The ionization potential of Cm is 5.99 eV.

The ionization potential of chlorine (Cl) is 12.97 eV.

The ionization potential of the lutetium (Lu) atom is 5.43 eV.

The ionization potential of fluorine (F) is 17.42 eV.

In the gas phase, astatine (At) has an ionization potential of 9.32 eV as a free atom.

Chromium (Cr)'s ionization potential is 6.77 eV.